DFT results

r2SCAN predicts that Ag4SF [P-1, triclinic] has a volume of 17 Å3/atom.
r2SCAN gives SrScGa [P4/nmm] a volume of 28 Å3/atom.
r2SCAN gives Sn5PtCa3 [P-62m, hexagonal] a volume of 26 Å3/atom.
r2SCAN gives Mn2O3 [Ia-3] a volume of 10 Å3/atom. Experimentally, Mn2O3 (Ia-3) has a volume of 10.48 Å³/atom (diffraction).
r2SCAN gives TlAgCa [P-6m2, hexagonal] a volume of 25 Å3/atom.
r2SCAN+rVV10 gives Ba3As4P [Pnma, orthorhombic] a volume of 30 Å3/atom.
r2SCAN predicts that BiCN2F [Cmcm, orthorhombic] has a volume of 13 Å3/atom.
LDA predicts that LiIO3 [P63, hexagonal] (+2% strain applied along the [0001] axis) has a volume of 12 Å3/atom. When unstrained LiIO3 (P63) is measured, the volume is 13.44 Å³/atom (diffraction).
r2SCAN predicts that InAg3Ba [I4mm, tetragonal] has a volume of 26 Å3/atom.
PBEsol gives InAlGa6As7Sb [Cm, monoclinic] (-1.5% strain applied along the [001] axis) a volume of 24 Å3/atom.
PBEsol predicts that W4ThBaSi4C2 [P4/mmm, tetragonal] has a volume of 16 Å3/atom.
r2SCAN predicts that Al7IrY2Ge4 [P-421m, tetragonal] has a volume of 19 Å3/atom.
r2SCAN predicts that Rb2Cd2S3O12 [P213, cubic] has a volume of 15 Å3/atom. Experiment gives it a volume of 14.76 Å³/atom (293 K, diffraction).
r2SCAN gives CuGaRhS4 [P4122] a volume of 17 Å3/atom.
PET-OMATPES (a learned potential that was trained on r2SCAN), at its own relaxed structure and not DFT's predicts that wurtzite MgTe has a volume of 34 Å3/atom. Experiment gives it a volume of 32.42 Å³/atom (diffraction).
r2SCAN gives CdPbCs2F6 [Fm-3m, cubic] a volume of 20 Å3/atom.
r2SCAN predicts that Y5Sb4Te [Immm, orthorhombic] has a volume of 30 Å3/atom.
r2SCAN+rVV10 predicts that Zn2P2Se6 [C2/m, monoclinic] has a volume of 23 Å3/atom.
r2SCAN+rVV10 predicts that Ti2Ag3NaSe6 [P1, triclinic] has a volume of 22 Å3/atom.
r2SCAN gives LaAlIrO6 [P-31c] a volume of 13 Å3/atom.
MACE-MPA-0 (machine-learned potential) predicts that SnAl5Fe4Mn2 [Imm2, orthorhombic] has a volume of 16 Å3/atom.
PBEsol gives Sn2Al3RhSc3 [P-62m, hexagonal] a volume of 19 Å3/atom.
r2SCAN predicts that Mg4Y2C3Se [P63/mmc, hexagonal] has a volume of 16 Å3/atom.
r2SCAN+rVV10 gives SbBSeS3 [P-1, triclinic] a volume of 24 Å3/atom.
r2SCAN gives Zr3Co3Ge3H2 [P-62m] a volume of 13 Å3/atom.
r2SCAN gives MoBa3N3 [P63/m, hexagonal] a volume of 25 Å3/atom.
r2SCAN predicts that a random solid solution of V0.233Mn0.767B [Cmcm, orthorhombic] has a volume of 9 Å3/atom.
rev-vdW-DF2 gives SbPO4 [P21/m, monoclinic] a volume of 14 Å3/atom.
r2SCAN+SOC predicts that GaRhZr [P-62m, hexagonal] has a volume of 17 Å3/atom.
r2SCAN+rVV10 predicts that C44H32 [P-1, triclinic] has a volume of 9 Å3/atom. Experiment gives C44H32 (P-1) a volume of 9.82 Å³/atom (173 K, diffraction).
r2SCAN gives Al9Ni3Er [R32, rhombohedral] a volume of 16 Å3/atom. Experimentally, it has a volume of 16.05 Å³/atom (diffraction).
HSE06 predicts that Ti2TaSi2C5 [P3m1, trigonal] has a volume of 12 Å3/atom.